L12 Zr3Al, under an applied pressure of 6 GPa by EAM (force field) => atomic volume 21.0 Å³ per atom; vs observed: Zr3Al (Pm-3m) at ambient pressure: volume = 21.18 Å³/atom (diffraction)
La2Ac3Te3 in P6_3/mcm by r²SCAN+rVV10 => atomic volume 34.2 Å³ per atom
BaPt2Ga2 in P21/c by r2SCAN => atomic volume 22.9 Å³ per atom
Nb2SiTe4 in Pbam by PBE => atomic volume 31.5 Å³ per atom
face-centered cubic Ba by r2SCAN => atomic volume 67.1 Å³ per atom; vs observed: Ba (Im-3m): volume = 63.44 Å³/atom (300 K, diffraction)
α-Zr in P63/mmc by PBEsol => atomic volume 22.5 Å³ per atom; vs observed: volume = 23.28 Å³/atom (diffraction)
K2SO4 in P6_3mc by r2SCAN => atomic volume 16.8 Å³ per atom; vs observed: K2SO4 (Pnma): volume = 15.52 Å³/atom (296 K, diffraction)
PtCuGa3 in P3m1 by r²SCAN+rVV10 => atomic volume 15.6 Å³ per atom